Computed values

TiFe (space group Pm-3m); PBEsol; direction-averaged CLTE at room temperature 7.369 ppm/°C; Grüneisen constant γ at room temperature 1.539; constant-pressure heat capacity at room temperature 45.50 J/(mol K); entropy (298.15 K) 48.34 J/(mol K); vs observed: heat capacity = 46.75 J/(mol K) (298 K), standard entropy = 52.7 J/(mol K)
Li2CdCl4 (space group P21/m); a learned potential, harmonic, on a structure that the potential relaxed and DFT didn't; MLIP ratio of the top to the bottom of the first phonon gap (1 if gapless) 1.04; ZPE (MLIP) 33.9 meV atom⁻¹; S_vib (298 K, MLIP) 232.4 J/(mol K)
ZrSc2B6 (space group R-3m); PET-OMAD-S (machine-learned potential); direction-averaged CLTE at room temperature 5.484 ppm/°C; Grüneisen constant γ at room temperature 1.157; constant-pressure heat capacity at room temperature 147.78 J/(mol K); entropy (298.15 K) 105.21 J/(mol K)
Heusler NbNi2Ga (space group Fm-3m); PBEsol; softest optical mode frequency at q = 0 (negative if unstable) 127.6 1/cm; direction-averaged CLTE at room temperature 13.39 ppm/°C; Grüneisen constant γ at room temperature 2.647; constant-pressure heat capacity at room temperature 99.68 J/(mol K); entropy (298.15 K) 148.92 J/(mol K)
In2Ti3TeO12 (space group C2); PBEsol, quasi-harmonic to first order, at constant pressure; Cp at room temperature (PBEsol) 338 J/(mol K)
tetragonal Cl6KTa (space group I-4); a learned potential, harmonic, at constant volume, on a structure that the potential relaxed and DFT didn't; constant-volume heat capacity CV at 298 K (MLIP, harmonic approximation) 186.4 J/(mol K)
rhombohedral Ba3NaO6Sb (space group R-3c), element: Sb; r2SCAN, harmonic; upper edge divided by lower edge of the lowest-frequency gap in the r2SCAN phonon spectrum (set to 1 without a gap) 1.04; ZPVE (r²SCAN) 49.8 meV atom⁻¹; vibrational contribution to the entropy at 298 K using the r²SCAN functional 284 J/(mol K); average vibrational frequency of Sb (r2SCAN) 234 1/cm; mean force constant of Sb (r2SCAN) 537 N/m; RMS displacement of Sb along one axis at 0 K (r2SCAN) 0.0296 angstrom
rhombohedral MgO3Pt (space group R-3); PBEsol, quasi-harmonic to first order, at constant pressure; Cp at room temperature (PBEsol) 92.5 J/(mol K)
rhombohedral NaSe2Y (space group R-3m); PET-OMAD-S (machine-learned potential); softest optical mode frequency at q = 0 (negative if unstable) 117.5 1/cm; direction-averaged CLTE at room temperature 25.43 ppm/°C; CTE perpendicular to c at room temperature 7.755 ppm/°C; linear thermal expansion coefficient parallel to the c axis at room temperature 60.77 ppm/°C; Grüneisen constant γ at room temperature 1.790; constant-pressure heat capacity at room temperature 100.08 J/(mol K)
tetragonal C2NbTi (space group P4/mmm); PBEsol; entropy (298.15 K) 58.40 J/(mol K)
rock-salt OZn (space group Fm-3m); PBEsol; direction-averaged CLTE at room temperature 13.79 ppm/°C; Grüneisen constant γ at room temperature 2.119; constant-pressure heat capacity at room temperature 44.24 J/(mol K); entropy (298.15 K) 48.10 J/(mol K); vs observed: OZn (Fm-3m): linear thermal expansion coefficient = 15.9 10⁻⁶/K (nanostructure, 298 K, X-ray powder diffraction); OZn (P63mc): Grüneisen parameter = 0.64 (298 K), standard entropy = 43.64 J/(mol K) (single crystal, 298.15 K, calorimetry); OZn (zincite, P63mc): heat capacity = 40.25 J/(mol K) (298 K)
trigonal Na2O9ThTi3 (space group P-3c1), temperature: 300; self-consistent phonons (a learned potential corrected by r2SCAN, on DFT's structure as the potential relaxed it when warm); SCPH phonon entropy Sph(300 K) from an ML potential with an r²SCAN correction 306 J/(mol K); lowest temperature of dynamical stability from SCPH with an r2SCAN-corrected MLIP 0.0 K; anharmonicity measure σ^A at room temperature without zero-point motion (SCPH, r2SCAN-corrected potential) 0.27
tetragonal BrClH2Sr2 (space group P4mm); PET-OMAD-S (machine-learned potential); direction-averaged CLTE at room temperature 25.36 ppm/°C; Grüneisen constant γ at room temperature 1.762; constant-pressure heat capacity at room temperature 115.80 J/(mol K); entropy (298.15 K) 170.34 J/(mol K)
monoclinic AgTe3TiTl (space group P2_1/m); a learned potential, harmonic, on a structure that the potential relaxed and DFT didn't; MLIP ratio of the top to the bottom of the first phonon gap (1 if gapless) 1.03; ZPE (MLIP) 19.6 meV atom⁻¹; S_vib (298 K, MLIP) 280.2 J/(mol K)
rhombohedral CaO3Ti (space group R3c); r2SCAN, harmonic, at constant volume; isochoric heat capacity at 298 K from r2SCAN harmonic lattice dynamics 96.5 J/(mol K); vs observed: CaO3Ti (perovskite, Pnma): heat capacity = 97.709 J/(mol K) (298 K)
trigonal IrRu (space group P-3m1); PET-OMAD-S (machine-learned potential); entropy (298.15 K) 61.06 J/(mol K)